Simulation summary

crystal  symmetry  system  experimental value  theory  remark  result
Sr$_{4}$CaPtHg$_{2}$  Fmmm  -  -  DFT-r2SCAN  -  magnetic moment 0.00 μB/atom
TiNb$_{2}$Fe$_{3}$C  I4$_{1}$/amd  -  -  DFT-r2SCAN  -  density 7.39 g/cm³; cohesive energy 5.91 eV/atom; states at Fermi level 0.587 per eV per atom
CsRbPdP$_{2}$  Cmcm  -  -  r2SCAN+rVV10  -  density 4.27 g/cm³; energy above competing phases 14 meV/atom; cohesive energy 3.26 eV/atom
Ta$_{2}$CSe$_{2}$  R$\bar{3}$m  -  -  r2SCAN+rVV10  -  density 10.13 g/cm³; energy above competing phases -64 meV/atom; cohesive energy 6.87 eV/atom; states at Fermi level 0.18 per eV per atom
manganese(II) carbodiimide  Pnma  -  MnCN2 (R-3m): band gap = 3.4 eV (powder, 295 K, N K-edge X-ray emission and absorption)  DFT-HSE06  -  calculated band gap 3.96 eV
Ni$_{3}$HgBiS$_{2}$  R$\bar{3}$m  -  -  DFT-PBEsol  -  volume 16.5 Å³/atom
ceria (ceric oxide)  Fm$\bar{3}$m  +2% uniaxial strain along [111]  -  DFT-PBEsol  -  lowest optical phonon at the zone centre (negative if imaginary) 266.4 cm⁻¹
Na$_{2}$SnTeO$_{6}$  P$\bar{3}$1c  -  -  DFT-r2SCAN  -  formation energy -1.65 eV/atom
PbI2  -  sheet, two layers, parallel, I over I  -  r2SCAN+D3(BJ)  -  binding energy of the two layers 0.096 J/m²
CaCu5-type ThNi$_{5}$  -  -  -  DFT-r2SCAN  -  density 10.60 g/cm³; energy above competing phases -56 meV/atom; cohesive energy 5.23 eV/atom; states at Fermi level 0.78 per eV per atom
LaCuHf2O6  P4/mmm  -  -  DFT-PBE  -  volume 13.8 Å³/atom
CsCl-type ScAg  -  at 2.5 GPa  -  DFT-PBEsol  -  electron-phonon coupling constant λ 0.382; electrons' mean free path at 300 K 5.007 nm
vacancy-ordered double perovskite rubidium hexachlorostannate(IV)  -  at 1 GPa  Rb2SnCl6 (Fm-3m) at ambient pressure: optical gap = 4.42 eV (powder, diffuse reflectance)  SCAN  -  calculated band gap 2.92 eV
Na$_{2}$Li$_{3}$AuO$_{4}$  C2/m  -  -  r2SCAN+rVV10  -  density 4.68 g/cm³; energy above competing phases 25 meV/atom; cohesive energy 3.74 eV/atom
BaAg$_{2}$As$_{2}$  I4/mmm  -  -  DFT-r2SCAN  -  shear modulus 27 GPa; Young's modulus 71 GPa
infinite-layer CaCuO$_{2}$  -  +1% biaxial strain in the (100) plane  -  DFT-PBEsol  -  resistivity at 300 K 6.8 μΩ cm
Sc$_{4}$BiSb$_{3}$  Pm$\bar{3}$m  -  -  DFT-PBEsol  -  bulk modulus 70 GPa
HfFeAs  Pnma  no spin  -  DFT-r2SCAN  -  density 11.68 g/cm³; cohesive energy 5.21 eV/atom; states at Fermi level 0.765 per eV per atom
NiAs$_{2}$O$_{6}$  P$\bar{3}$1m  -  -  DFT-r2SCAN  -  formation energy -1.31 eV/atom
CdSb$_{2}$O$_{6}$  P$\bar{3}$1m  -  -  r2SCAN+rVV10  -  magnetic moment 0.00 μB/atom
Y$_{2}$GaI$_{2}$  P$\bar{3}$m1  -  -  DFT-PBEsol  -  resistivity at 300 K of a square wire 8 nm wide 76.3 μΩ cm
GaP with 10% GaAs, doped with 10^20.1 cm⁻³ Be, grown at 1000 °C with anion share 0.6  -  -  -  VASP (PBEsol with hybrid band edges)  -  log10 of the holes per cm³ 19.58; supersaturation 0.113 eV
CaCo$_{2}$Ni$_{3}$  P6/mmm  -  -  DFT-r2SCAN  -  largest atomic moment 1.99 μB; magnetisation 0.79 T; size of the spin polarisation at Fermi level 83 %; lead of parallel spins over the best other order 10.1 meV per magnetic atom
PtTeCl$_{2}$  C2/m  -  -  DFT-HSE06  -  calculated least direct gap 2.51 eV
HfGeZrTiO8  I-4  +2.4% biaxial strain in the (001) plane, other dimensions held  -  DFT-r2SCAN  -  hole mass (harmonic mean over directions) 2.459 m_e; energy relative to the unstrained cell 19.93 meV/atom; mean in-plane stress, positive in tension 12.80 GPa
MgNi2O4  P2/m  -  -  DFT-r2SCAN  -  largest atomic moment 1.65 μB; magnetisation 0.00 T; lead of parallel spins over the best other order -9 meV per magnetic atom
CsCl-type MgPd  -  -  -  DFT-PBEsol  -  bulk modulus 105 GPa
IrSi$_{2}$  Fm$\bar{3}$m  -  -  DFT-r2SCAN  -  formation energy -0.54 eV/atom
L1₂-ordered AgPt$_{3}$  -  -  -  DFT-PBEsol  doubtful  energy of mixing from Pt and Ag in the Fm-3m structure 33.43 meV/atom
InSbTe$_{2}$  I4$_{1}$/amd  -  -  r2SCAN, for the best-conducting or the mean polarisation  -  energy of the lowest plasmon for the best-conducting or the mean polarisation 15.45 eV
Ni$_{5}$HfO$_{4}$(BO$_{3}$)$_{2}$  Pnma  -  -  r2SCAN+U  -  density 6.18 g/cm³; energy above competing phases -2 meV/atom
ThIr$_{2}$Ge$_{2}$  P4/nmm  -  -  r2SCAN with the coupling to phonons  -  Sommerfeld coefficient γ in r2SCAN 12.70 mJ/(mol K²)